With r²SCAN, we obtain for Zn₂Si₂AsP₃ (C2, monoclinic) a centroid of the Zn-projected phonon DOS of 155 cm⁻¹, a centroid of the Si-projected phonon DOS of 354 cm⁻¹, a centroid of the As-projected phonon DOS of 190 cm⁻¹ and a centroid of the P-projected phonon DOS of 316 cm⁻¹.
Calculations on the barium bismuth oxide Ba₃Bi₄O₁₂ (Im-3m, cubic) with r²SCAN yield a smallest principal value of ħω_p of 3.12 eV, a second-highest principal plasma energy divided by the highest of 1, a solar absorptance of a flat surface of 61 %, a T_vis (daylight, 10 nm thick film) of 84 %, a plasmonic FOM (−Re ε/Im ε) at 633 nm of 0.00 and a reflectance at 633 nm of 7 %.
Calculations on Nb₈W₂Mo intermetallic (C2/m, monoclinic) with r²SCAN yield a minimum Nb–W interatomic distance of 2.76 Å and a minimum Nb–Mo interatomic distance of 2.77 Å.
Calculations on Ga4N2PSb (R3m) with PET-OMat-S (machine-learned potential) (remark: doubtful: it includes the strain energy of another functional's geometry) yield an enthalpy of formation of -0.1 eV atom⁻¹.
With r²SCAN, we obtain for GaBa₂SbO₆ (Fm-3m, cubic) (at 600 K) a κ_L of 3.6 W m⁻¹ K⁻¹, an isotopically pure κ_ph of 3.6 W m⁻¹ K⁻¹, a lattice thermal conductivity at a grain size of 100 nm of 3.0 W m⁻¹ K⁻¹, a lattice thermal diffusivity of 1.2 mm²/s, a volumetric heat capacity at constant volume of 3.00 MJ/(m³ K) and a heat-capacity-weighted anharmonic phonon linewidth as a percentage of frequency of 5.1.
With r²SCAN+U, we obtain for the barium scandium molybdenum oxide Ba₂ScMoO₆ (I4/mmm, tetragonal) an energy above the convex hull of 0.0 meV/atom and a volumetric mass density of 6.17 g cm⁻³.
With optB88-vdW, we obtain for the calcium barium titanium oxide CaBaTi₂O₆ (P4mm, tetragonal) a hole effective mass (harmonic mean over directions) of 1.408 mₑ.
Calculations on HoAsO₄ (I4₁/amd, tetragonal) with r²SCAN yield an ab-plane effective electron mass of 0.49 mₑ and a conduction-band effective mass along c of 0.43 mₑ.
Calculations on NbC on a BeTe(110) substrate with r²SCAN with HSE06 band edges (remark: this method failed a lab check: a barrier's change between two contacts on one III–V crystal; this method failed a lab check: a barrier's change between two nitrides or other such compounds on Si or Ge) yield an electron injection barrier of 1.56 eV and a hole injection barrier of 0.847 eV.
With r²SCAN, we obtain for stannite Cu2CdSiTe4 (I-42m) (-3% biaxial strain in the (100) plane) a strain energy per atom of 11.16 meV/atom and a mean in-plane normal stress in the tension-positive convention of -2.371 GPa.
With r²SCAN+rVV10, we obtain for Sn₃AsS₆ (P2₁/m, monoclinic) a Drude plasma frequency of 1.34 eV, an rms electron group velocity at E_F of 2.73 ×10⁵ m/s, an interconnect figure of merit ρλ of 82.4 ×10⁻¹⁶ Ω m², a minimum unscreened plasma frequency of 0.31 eV, a ħω_p (max) of 2.26 eV and a ρ × λ (best axis) of 29.6 ×10⁻¹⁶ Ω m².
With r²SCAN, we obtain for NbNi₃Al₂ intermetallic (P4/mmm, tetragonal) a spectral reflectance R(λ) at 450 nm of 46 %, a spectral reflectance R(λ) at 550 nm of 43 %, a spectral reflectance R(λ) at 633 nm of 41 % and a spectral reflectance R(λ) at 650 nm of 44 %.
With r²SCAN+rVV10, we obtain for body-centered cubic W(110) on body-centered cubic Mo(110) an interfacial work of separation of 7.23 J/m^2, a shortest interfacial contact distance of 2.73 Å and a CPD of 0.300 eV.
Calculations on ilmenite TiCoO₃ with HSE yield a highest Γ phonon frequency (with NAC) of 776 cm⁻¹.
With r²SCAN+rVV10, we obtain for NH₄SnSO₄F (P2₁/c, monoclinic) an occupation n_5p per Sn atom of 1.0, a VBM-referenced center of mass of the occupied Sn 5p partial DOS of -3.29 eV, an occupation n_3p per S atom of 1.2, a VBM-referenced center of mass of the occupied S 3p partial DOS of -6.66 eV, an occupation n_2p per O atom of 4.9 and a VBM-referenced center of mass of the occupied O 2p partial DOS of -3.45 eV.
With r²SCAN with spin–orbit coupling, we obtain for valence-band holes in cadmium zinc sulfide Cd₃ZnS₄ (P-43m, cubic) a maximum S²σ/τ at room temperature of 18 ×10¹⁰ W/(m K² s), a maximum S²σ/τ at 600 K of 50 ×10¹⁰ W/(m K² s) and a maximum S²σ/τ at 900 K of 84 ×10¹⁰ W/(m K² s).
With r²SCAN+U, we obtain for the rubidium lead neptunium oxide Rb₄PbNp₃O₁₂ (Im-3m, cubic) an enthalpy of formation of -2.6 eV atom⁻¹.
With r²SCAN, we obtain for the (010) surface of Ca3La2Si4 (P21/c) (ending in CaLa over Si, from the bulk band edges) a surface electron affinity χ of 2.2 eV.
Calculations on ArXe₃₅ (P-6m2, hexagonal) with rev-vdW-DF2 yield a volumetric mass density of 3.59 g cm⁻³ and an energy relative to competing phases of 1 meV/atom.
With r²SCAN, we obtain for Ir₂FeAl intermetallic (Fm-3m, cubic) a minimum Ir–Al interatomic distance of 2.60 Å and a minimum Ir–Fe interatomic distance of 2.60 Å.
Calculations on P-62m TaN(10-10) on R-3c GaF3(01-12) with r²SCAN+rVV10 yield a shortest interfacial contact distance of 2.06 Å and an interface dipole potential of -2.32 eV.
With r²SCAN, we obtain for NiRh2S2 (Ibam) a plasmonic FOM (−Re ε/Im ε) at 633 nm of 0.12, a solar absorptance α_s (opaque) of 39 %, a daylight transmittance of a 10 nm film of 16 %, a hyperbolic spectral bandwidth Δ(ħω) of 0.00 eV and an average interband ε₂ between 800 and 2500 nm of 45.
Calculations on the strontium rhodium silicide SrRh₂Si₂ (I4/mmm, tetragonal) with r²SCAN yield a spectral reflectance R(λ) at 450 nm of 40 %, a spectral reflectance R(λ) at 550 nm of 43 %, a spectral reflectance R(λ) at 633 nm of 46 % and a spectral reflectance R(λ) at 650 nm of 48 %.
Calculations on amorphous SiCaBOxNy (Si:Ca:B = 64:26:10, O:N = 61:39) with r²SCAN+rVV10 (remark: a learned potential made the glass) yield a gravimetric density of 2.797 g cm⁻³, a tensile modulus of 112.907 GPa, an avg. CN of cations of 4.453, an average bond length of 1.929 Å and a formation energy E_f of -2.283 eV atom⁻¹.
With r²SCAN+rVV10, we obtain for LiH₄IO₆·H₂O (P-1, triclinic) a stiffness matrix element C44 of 27.2 GPa, a stiffness matrix element C55 of 18.7 GPa, a stiffness matrix element C66 of 20.3 GPa, a stiffness matrix element C14 of 5.9 GPa, a stiffness matrix element C15 of -5.2 GPa and a stiffness matrix element C16 of -9.0 GPa.
With r²SCAN, we obtain for SrMgPtGa2 (Imm2) a DOS(E_F) (with SOC) of 0.54 per eV per atom.
With r²SCAN, we obtain for RhPd₆Ag intermetallic (C2/m, monoclinic) an electric field gradient V_zz at Rh of 1.16 ×10²¹ V/m², an asymmetry parameter of the electric field gradient at Rh of 0.26, an electric field gradient V_zz at Ag of -0.68 ×10²¹ V/m² and an asymmetry parameter of the electric field gradient at Ag of 0.06.
With r²SCAN, we obtain for the (10-11) surface of LiMg4Ru2H13 (P63/mmc) (ending in MgH over MgH3) a γ_surf of 0.8 J/m^2.
With r²SCAN, we obtain for the Ge_O defect (site 3 of 3) in β-Y₂Si₂O₇ (7.14% Ge) a calculated largest energy gap near the Fermi level of 1.795 eV and a calculated occupied-unoccupied gap of 1.795 eV.
With r²SCAN, we obtain for MgFeSn₄ intermetallic (I4/mcm, tetragonal) an electric field gradient V_zz at Mg of -1.45 ×10²¹ V/m², an asymmetry parameter of the electric field gradient at Mg of 0.00, an absolute value of the nuclear quadrupole coupling constant of magnesium of 6.99 MHz, a highest nuclear quadrupole resonance frequency of magnesium of 2.10 MHz, an electric field gradient V_zz at Sn of -10.8 ×10²¹ V/m² and an asymmetry parameter of the electric field gradient at Sn of 0.43.
With LDA, we obtain for SnSeS (P-3m1, trigonal) (4 + 4 superlattice) a calculated VBM–CBM gap of 0.4 eV. Experiment gives SnSeS (alloy, P-3m1) a band gap of 1.59 eV (nanostructure, diffuse reflectance).
Calculations on ZrFe₄Au intermetallic (F-43m, cubic) (-1.5% biaxial strain in the (001) plane) with EAM (force field) yield a mean atomic volume of 13 A^3/atom.